Cs$_2$TeCl$_4$I$_2$ (#139), at 4.5 GPa
functional: DFT-r2SCAN
lowest optical phonon at the zone centre (negative if imaginary): 32.84 cm⁻¹
mean electronic relative permittivity: 5.071
long-wavelength refractive index (mean over directions): 2.252

Li$_3$PO$_4$(110) (lithiophosphate type)/Au(111) interface
functional: r2SCAN+rVV10
spacing: 2.50 Å

CoAsS (Pmn21)
functional: DFT-r2SCAN
shear modulus: 110 GPa
Young's modulus: 262 GPa

ordered Ba$_{0.75}$Sr$_{0.25}$Ag (#6)
functional: DFT-r2SCAN
remark: metallic, and in good metals electrons carry most of the heat
bulk over shear modulus: 2.05
longitudinal sound speed: 2.73 km/s
transverse sound speed: 1.48 km/s
mean sound speed: 1.65 km/s
Debye temperature: 151 K
minimum lattice thermal conductivity: 0.30 W/(m K)

stannite copper zinc germanium selenide, biaxial ε$_∥$ = +2%, (001) plane
functional: SOGGA
volume: 21 Å³ per atom
expt.: unstrained Cu2ZnGeSe4 (I-42m): volume = 21.73 Å³/atom (diffraction)

V$_3$Sn (#223), (110) face, a half-occupied layer of Sn termination above 2 V
functional: DFT-r2SCAN
work function: 4.5 eV

RbTlNpTe$_3$ (#11)
functional: r2SCAN+rVV10
electrons per atom (filled shells, Np 5f): 4.1
band centre from the Fermi level (filled shells, Np 5f): -0.84 eV
electrons per atom (filled shells, Te 5s): 1.7
band centre from the Fermi level (filled shells, Te 5s): -10.41 eV
electrons per atom (filled shells, Te 5p): 4.4
band centre from the Fermi level (filled shells, Te 5p): -1.92 eV

tin disulfide (#166), Sb substitutional on Sn (Sb$_{Sn}$), Wyck. 3a, frac. coords. 0 0 0, most defect-favoring growth limit
functional: r2SCAN+rVV10 with HSE06 band edges
formation energy with Fermi level at valence band top (charge +1): -0.95 eV
formation energy with Fermi level at valence band top (charge 0): 0.49 eV
formation energy with Fermi level at valence band top (charge -1): 2.36 eV

half-Heusler NbIrSn, (001) in-plane biaxial strain of +1.6%, no out-of-plane cell relaxation
functional: DFT-PBEsol
energy relative to the unstrained cell: 11.61 meV/atom
mean in-plane stress, positive in tension: 6.300 GPa

Ruddlesden–Popper Sr$_3$Ti$_2$O$_7$ (#139), free carriers (electrons)
functional: HSE06 + SOC
Seebeck coefficient at 600 K (doping 1e+18 per cm³): -597 μV/K
Seebeck coefficient at 600 K (doping 1e+19 per cm³): -400 μV/K
Seebeck coefficient at 600 K (doping 1e+20 per cm³): -208 μV/K
Seebeck coefficient at 600 K (doping 1e+21 per cm³): -50 μV/K

Mg$_3$RhCu$_2$In$_3$ (#189)
functional: DFT-r2SCAN
colour CIELAB (L*): 84
colour CIELAB (a*): 0.00
colour CIELAB (b*): -2
colour CIELAB (C*): 2

theta-aluminum oxide, +1.2% [100] uniaxial strain
functional: mBJ
mean electron effective mass: 0.43 electron masses